Simulation summary

Q: What does PBE give for cubic CaPdBi [F-43m]?
A: The net spin moment is 0.0 Bohr magnetons per atom.

Task: estimate the GFN1-xTB (tight binding) result for CaF2-type cobalt disilicide.
Answer: V/N 14 Å³ per atom
In the lab, it shows a volume of 12.87 Å³/atom (diffraction).

Q: What does PBE give for monoclinic Ta2WCo2B4 [C2/m]?
A: The V/N is 10 Å³ per atom.

Q: What does HSE06 give for As2Se3 [C2/m]?
A: The computed direct gap Eg,dir is 1.112 eV.
Experimentally, As2Se3 (phase not stated) has a smallest direct gap of 2.0 eV (single crystal, 300 K, optical absorption).

Q: What does r2SCAN+rVV10 give for orthorhombic RbFeSBr2 [Pbcm]?
A: The formation energy is -1.1 eV per atom.

Q: What does BEEF-vdW give for orthorhombic Li3SmTl4 [Cmcm] (compare: mixture)?
A: The energy of formation ΔEf at the BEEF-vdW level is -0.198 eV per atom, the formation energy uncertainty from the BEEF-vdW ensemble is 0.118 eV per atom, the ensemble spread of the energy of decomposition into competing phases is 14 meV atom⁻¹ and the fraction of the ensemble in which it is lower in energy than the mixture of competing phases is 27 %.

Task: estimate the LDA result for CrB-type nickel monoboride (at 6 GPa).
Answer: near-Fermi-level density of states (DOS, window half-width ≈ 0.2 eV) 0.266 states/eV per atom and average Fermi velocity 4.993 10⁵ m/s

Q: What does PBEsol give for hexagonal ZrN (zirconium nitride) [P63/mmc]?
A: The ρ(300 K) is 14 μΩ·cm.
In experiments on ZrN (cubic (A1), Fm-3m), the resistivity is 13.6 μΩ cm.

Task: estimate the r²SCAN result for scheelite-type potassium pertechnetate.
Answer: D_calc 3.31 g cm⁻³, energy above the convex hull of competing phases -157 meV atom⁻¹ and E_coh per atom 4.93 eV per atom

Task: estimate the r2SCAN+D4 result for triclinic NH2S3Cl4 [P1].
Answer: D_calc 1.90 g cm⁻³

Task: estimate the r²SCAN result for cubic BaIrBi [P213].
Answer: formation energy -0.5 eV per atom

Task: estimate the PBEsol result for monoclinic LiInMo2O8 (lithium indium molybdate) [C2/c].
Answer: net spin moment 0.0 Bohr magnetons per atom

Q: What does PBE give for orthorhombic ordered Zr0.5Ti0.5Si [Pmn21] (remark: doubtful: it includes the strain energy of another functional's geometry)?
A: The formation energy is -0.8 eV per atom.

Q: What does PBE give for rhombohedral ordered ZnS0.5Te0.5 [R3m] (+0.75% biaxial strain in the (0001) plane)?
A: The strain energy is 1.074 meV atom⁻¹ and the mean biaxial stress (tension positive) is 0.871 GPa.

Task: estimate the r²SCAN result for alpha-GeTe [R3m] (-1% biaxial strain in the (0001) plane).
Answer: lowest Γ-point phonon frequency excluding acoustic modes (imaginary reported as negative) 114.7 cm-1

Q: What does GW (G0W0@LDA) give for tetragonal KMgBi [P4/nmm]?
A: The computed Eg is 0.8 eV.
Measurements on KMgBi (P4/nmm) find a band gap of 0.02 eV (single crystal, 5.2 K, scanning tunnelling spectroscopy).

Task: estimate the r²SCAN result for AlP2 [Pa-3].
Answer: maximum zone-center phonon frequency without the nonanalytic correction 503 cm-1, wavenumber of the softest optical phonon 129 cm-1 and root mean square phonon frequency ω_rms 287 cm-1

Task: estimate the r2SCAN+rVV10 result for triclinic RbK2As7 [P-1].
Answer: V/N 32 Å³ per atom

Task: estimate the PBE result for K4HBr3 [Pm-3m] (remark: doubtful).
Answer: mh* (harmonic average over directions) 8.486 m_e

Task: estimate the LDA result for hexagonal SrAgP [P63/mmc].
Answer: lowest Γ-point phonon frequency excluding acoustic modes (imaginary reported as negative) 80.86 cm-1

Task: estimate the r²SCAN result for a neutral Ge-on-Se antisite in ThGeSe [I4/mmm] (30-atom cell).
Answer: average outward relaxation of the first-neighbor shell around the defect 0.022 Å and maximum host-atom displacement 0.043 Å

Q: What does DD-r2SCANH with spin-orbit coupling give for tetragonal Sr2MgO2F2 [I4/mmm]?
A: The DD-r²SCANH Eg(min. direct) − Eg(fundamental) is 0.13 eV.

Q: What does r²SCAN give for hcp magnesium?
A: The ρab (phonon-limited, 300 K) is 4.468 μΩ·cm, the c-axis ρe-ph at 300 K is 3.689 μΩ·cm, the electron-phonon coupling parameter is 0.232 and the conduction-electron mean free path at 300 K is 26.94 nm.
Experimentally, it has a resistivity of 4.54 μΩ cm (single crystal, in the basal plane, 291 K), a resistivity of 3.94 μΩ cm (single crystal, along c, 300 K) and an electron–phonon coupling constant of 0.28 (point-contact (transport-like) lambda, free-electron model, point-contact spectroscopy).

Task: estimate the r²SCAN result for Na2VO2(BO3) [Pm].
Answer: computed Eg 1.5 eV

Task: estimate the r2SCAN+D4 result for PbFCl-type lanthanum fluorosulfide (001).
Answer: valence band maximum below the vacuum level 6.6 eV

Task: estimate the r2SCAN+rVV10 result for LaCCl [C2/m].
Answer: net spin moment 0.0 Bohr magnetons per atom

Q: What does r2SCAN+rVV10 give for CrTcI7 [P42/m]?
A: The D_calc is 4.83 g cm⁻³, the energy above the convex hull of competing phases is 153 meV atom⁻¹ and the E_coh per atom is 2.54 eV per atom.

Task: estimate the r2SCAN+rVV10 result for Bi3SI3 [P21/m].
Answer: me* 0.29 m_e

Q: What does r²SCAN give for cubic Cs2NaTiF6 [Fm-3m]?
A: The D_calc is 4.45 g cm⁻³, the energy above the convex hull of competing phases is -50 meV atom⁻¹ and the E_coh per atom is 4.59 eV per atom.

Q: What does r2SCAN+rVV10 give for HgGaAlTe4 [I-4]?
A: The formation energy is -0.4 eV per atom.

Task: estimate the G0W0 with spin-orbit coupling result for tetragonal Tl6SeCl4 [P4/mnc].
Answer: computed Eg 2.3 eV

Q: What does Stillinger-Weber (force field) give for orthorhombic CdHg2ZnS2Se2 [Pmm2]?
A: The V/N is 25 Å³ per atom.